Laboratory data

| compound | cell volume, measured |
|---|---|
| HfC (Fm-3m, 8 atoms per cell) | 99.7 Å³, or 12.46 Å³ per atom |
| CaSnAu (Pnma, Z = 20, diffraction) | 1413 Å³, or 23.54 Å³ per atom |
| SiO2 (α-quartz, P3121, Z = 3, natural mineral, XRD Rietveld) | 112.1 Å³, or 12.46 Å³ per atom |
| RhPSe (pyrite type, P213, Z = 4, 298 K, ordered) | 194.6 Å³, or 16.22 Å³ per atom |
| CsMnF3 (hexagonal BaTiO3 type (CsMnF3 I), P63/mmc, 30 atoms per cell, powder, X-ray diffraction) | 508.6 Å³, or 16.95 Å³ per atom |
| LuS (cubic, Fm-3m, 8 atoms per cell) | 153.1 Å³, or 19.14 Å³ per atom |
| GdSi2Au2 (I4/mmm, Z = 2, diffraction) | 183 Å³, or 18.30 Å³ per atom |
| LiIO3 (P42/n, Z = 8, diffraction) | 579.5 Å³, or 14.49 Å³ per atom |